formula, symmetry, system, method, remark, result, lab value
HfWAlC, "P-6m2, #187", -, DFT (PBEsol), without LO-TO splitting, highest zone-center phonon 673 cm-1, -
InGa2P2As, "P3m1, #156", -, DFT (PBEsol), -, volume 22.7 Å³/atom, -
HgBe2P2, "P-3m1, #164", -, PBEsol+D3(BJ), -, density of states within about 0.2 eV of the Fermi level 0.224 states/eV per atom, -
IrPd, "P4/mmm, #123", -, DFT (PBE), -, density of states within about 0.4 eV of the Fermi level 1.384 states/eV per atom; energy of mixing from Pd and Ir in the Fm-3m structure 187.3 meV/atom, -
InBN2, "P-4m2, #115", -, DFT-LDA, -, elastic constant C13 166.4 GPa; elastic constant C33 455.2 GPa; elastic constant C44 127.4 GPa; Poisson's ratio (Hill average) 0.279; longitudinal speed of sound in a polycrystal 7.727 km/s; transverse speed of sound in a polycrystal 4.277 km/s, -
Cu3La2AlO6, "C2/m, #12", -, DFT (r2SCAN), -, formation energy -2.36 eV/atom, -
CuZnSeBr, "P3m1, #156", -, DFT (r2SCAN), -, volume 22.8 Å³/atom, -
Rb2PtH3At3, "P31m, #157", -, r²SCAN+rVV10, -, formation energy -0.66 eV/atom, -
Ca2BeP2, "Ibam, #72", -, DD-r²SCANH, -, calculated band gap 1.70 eV, -
hcp hafnium, -, -, LAK, -, density of states within about 0.2 eV of the Fermi level 0.602 states/eV per atom; mean Fermi velocity 5.085 10⁵ m/s, -
Y2Co3Al, R32, -, DFT (r2SCAN), -, density 6.28 g/cm³; energy above competing phases 56 meV/atom; cohesive energy 4.54 eV/atom; states at Fermi level 0.72 per eV per atom, -
Cs3Lu2Br9, "P-3m1, #164", -, r²SCAN+rVV10, -, density 4.95 g/cm³; energy above competing phases 16 meV/atom; cohesive energy 3.89 eV/atom, -
LiPb2Br5, "I4/mcm, #140", -, r²SCAN+rVV10, -, formation energy -1.15 eV/atom, -
K3Sb2, "C2/m, #12", -, r²SCAN+rVV10, -, formation energy -0.53 eV/atom, -
(010)-oriented SnGe2SeTe2 surface, "Cm, #8", thickness t = 6.3 Å, HSE06@PBE, -, calculated smallest direct gap 1.374 eV, -
Sc3P, Pnma, -, "a learned potential, quasi-harmonic to first order, on a structure that the potential relaxed and DFT didn't", -, mean linear thermal expansion at 300 K by a learned potential 9.8 10⁻⁶/K; mean linear thermal expansion from 300 to 1000 K by a learned potential 10.4 10⁻⁶/K; mean Grüneisen parameter at 300 K by a learned potential 1.23; thermal pressure coefficient at 300 K by a learned potential 2.28 MPa/K; thermal expansion along a at 300 K by a learned potential 9.2 10⁻⁶/K; thermal expansion along b at 300 K by a learned potential 12.5 10⁻⁶/K, -
brannerite-type cadmium metavanadate, -, -, DFT (r2SCAN), -, density 4.81 g/cm³; energy above competing phases -12 meV/atom; cohesive energy 5.35 eV/atom, "density = 4280 kg/m³, or 4.28 g/cm³"
Ti2Ag, "I4/mmm, #139", -, DFT (PBEsol), -, resistivity at 300 K 26.1 μΩ cm, -
InZrSe2, "P-3m1, #164", -, DFT (r2SCAN), -, volume 25.6 Å³/atom, -
rock-salt sodium fluoride, "Fm-3m, #225", -, DFT (PBEsol), -, electron effective mass 0.56 m_e, -
Rb4WS4, P-43m, -, PET-OMat-S (machine-learned potential), -, longitudinal speed of sound in a polycrystal 2.305 km/s; transverse speed of sound in a polycrystal 1.328 km/s; elastic Debye temperature 133.8 K, -
PbSiGe2, P-4m2, -, DFT-LDA, without LO-TO splitting, highest zone-center phonon 358 cm-1, -
B3PS6, "R3, #146", -, r²SCAN+rVV10, -, density 1.72 g/cm³; cohesive energy 4.45 eV/atom, -
Rb2O, P42/mnm, -, "PBEsol, harmonic", -, "lowest optical phonon at Γ (negative if imaginary) by PBEsol -18 cm⁻¹; highest phonon at Γ without the LO shift by PBEsol 254 cm⁻¹; lowest phonon among the waves that double the cell (negative if imaginary) by PBEsol 3 cm⁻¹; most imaginary phonon (negative, or 0 if there is none) by PBEsol -18 cm⁻¹; top of the phonon spectrum by PBEsol 302 cm⁻¹", -
Cs2Si2O3S2, "Cmc21, #36", -, r²SCAN+rVV10, -, volume 21.9 Å³/atom, -
rock-salt NaBr, Fm-3m, -, DFT (PBE), -, volume 27.6 Å³/atom, "volume = 26.65 Å³/atom (305 K, diffraction)"
Ni4Mn5O14, "P-1, #2", -, r²SCAN+U, -, largest atomic moment 2.57 μB; magnetisation 0.37 T; lead of parallel spins over the best other order -51 meV per magnetic atom, -
cubic barium stannate, -, under an applied pressure of 10 GPa, DFT (PBEsol), -, electron effective mass 0.20 m_e, "BaSnO3 (cubic perovskite, Pm-3m): electron mass = 0.19 m_e (doped, film, 300 K, FTIR free carrier absorption with Hall carrier concentration)"
LiHg3, "P63/mmc, #194", -, PBEsol with the coupling to phonons, -, Sommerfeld coefficient γ 4.56 mJ/(mol K²), -
RuC2, "Pmmn, #59", in the unit cell of RuB2, vdW-DF, -, density of states within about 0.4 eV of the Fermi level 0.434 states/eV per atom, -
La2CdS2I4, "R-3m, #166", -, r²SCAN+rVV10, -, density 4.94 g/cm³; energy above competing phases 31 meV/atom; cohesive energy 4.10 eV/atom, -
CsCl-type CaTl, Pm-3m, -, PET-OMAD-S (machine-learned potential), -, shear modulus (Hill average) 15.76 GPa; Young's modulus (Hill average) 41.05 GPa; elastic constant C11 42.75 GPa; elastic constant C12 30.59 GPa; elastic constant C44 29.18 GPa; Poisson's ratio (Hill average) 0.302, -